[r2SCAN] V₃MoN₄ [P6₃/mmc, hexagonal]: net magnetization = 0.00 μB/atom
[r2SCAN] CoRh₂ [P-3m1, trigonal]: net magnetization = 0.00 μB/atom
[TM] Ti₃Cu₂In₃ [P-62m, hexagonal], (0001) plane strained biaxially by +0.8%: net magnetization = 0.08 μB/atom
[PBEsol] PtCo5Al6 [Cmmm], on the lattice of PtRu5Al6: net magnetization = 0.16 μB/atom
[r2SCAN] Mn₃Sn₂ [R-3m, rhombohedral]: net magnetization = 0.00 μB/atom
[r2SCAN] Ti4SiN3 [P63/mmc]: net magnetization = 0.00 μB/atom
[r2SCAN+rVV10] BiSb₃O₆ [P4₃32, cubic]: net magnetization = 0.00 μB/atom
[r2SCAN] Ti₃Cu₄ [I4/mmm, tetragonal]: net magnetization = 0.00 μB/atom
[PBEsol] shandite-type Co₃Sn₂S₂ (remark: doubtful: the smearing may have much effect on the result): net magnetization = 0.13 μB/atom; vs experiment: saturation moment per atom = 0.1286 μB (single crystal, 2 K, SQUID magnetometry)
[AM05] Mn₂ReAl₅ [Amm2, orthorhombic]: net magnetization = 0.60 μB/atom
[r2SCAN] SrPt₂O₄ [P-1, triclinic]: net magnetization = 0.00 μB/atom
[r2SCAN] KNaCa₂W₂Re₂O₁₆ [P2, monoclinic]: net magnetization = 0.00 μB/atom
[r2SCAN] cadmium thioaluminate [Pc, monoclinic]: net magnetization = 0.00 μB/atom
[HSE06] ErZrBi [P4/nmm, tetragonal], under 1.5 GPa: net magnetization = 0.76 μB/atom
[r2SCAN+U] AcNiReO6 [P312]: net magnetization = 0.22 μB/atom
[r2SCAN+rVV10] Ra₂Ba₄Er₃Pa₃O₁₈ [C2/m, monoclinic] (remark: 4f moments left out): net magnetization = 0.00 μB/atom
[r2SCAN] FeNiIrGa [F-43m, cubic]: net magnetization = 1.02 μB/atom
[r2SCAN+rVV10] KYMo₂O₈ [Pbcn, orthorhombic]: net magnetization = 0.00 μB/atom
[r2SCAN] Ti₂NiIn [P4/mmm, tetragonal]: net magnetization = 0.00 μB/atom
[r2SCAN] MoIr₂Co [Ama2, orthorhombic]: net magnetization = 0.34 μB/atom
[r2SCAN] Pd₇Au₃ [C2/m, monoclinic] (remark: the magnetic order is undecided): net magnetization = 0.12 μB/atom
[r2SCAN+U] Mg₂Mn₃O₈ [P6₃mc, hexagonal]: net magnetization = 0.69 μB/atom
[r2SCAN+rVV10] ScPd [Pm-3m, cubic]: net magnetization = 0.00 μB/atom
[LDA] MnGa₂S₂O₂ [C2, monoclinic] (remark: not the ground state): net magnetization = 0.71 μB/atom